Computed values

Formula  Symmetry  Case  Functional  Remark  ΔH_f [eV/atom]  measured
iron telluride (FeTe)  P63/mmc  -  OFR2  -  0.03  -
CdScAlSe3Te  P1  -  MACE-MPA-0 (machine-learned potential)  -  -0.91  -
Sr-Sn compound SrSn4  I4/mmm  -  PET-MAD-S 1.6 (machine-learned potential)  -  -0.18  -
Y3ZnGa  Cmcm  -  r2SCAN  -  -0.43  -
HfZrCoNi  Amm2  -  r2SCAN+rVV10  -  -0.36  -
Sc-Ti-Ga compound ScTi4Ga5  P4/mmm  -  r2SCAN  doubtful: it includes the strain energy of another functional's geometry  -0.53  -
Fe-Pt compound FePt3  Pmmm  -  r2SCAN  -  -0.22  FePt3 (Pm-3m): formation enthalpy -82.6 kJ/mol
lanthanum nickel arsenide (La5Ni2As)  P21/c  -  r2SCAN  -  -0.58  -
Ba-Mg-Au compound BaMg6Au4  P-6m2  -  HSE06  doubtful: it includes the strain energy of another functional's geometry  -0.54  -
C12H12N4O8P2Zn2  P21/c  -  r2SCAN+rVV10  -  -0.69  -
cesium iridium sulfide (CsIrS2)  P63/mmc  -  LDA  -  -0.96  -
CuAl0.75In0.25S2  I-42d  random mixed crystal  r2SCAN  -  -0.88  -
bismuth rhodium telluride (BiRhTe)  Pmn21  -  r2SCAN  -  -0.42  -
La-Ni-Al compound LaNi2Al9  P6/mmm  -  r2SCAN  -  -0.40  -
Ti-Mn-Ru-Al compound TiMnRuAl  F-43m  -  HSE06  doubtful: it includes the strain energy of another functional's geometry  -0.54  -
Sc2HfLi  P4/mmm  -  PBEsol  -  0.07  -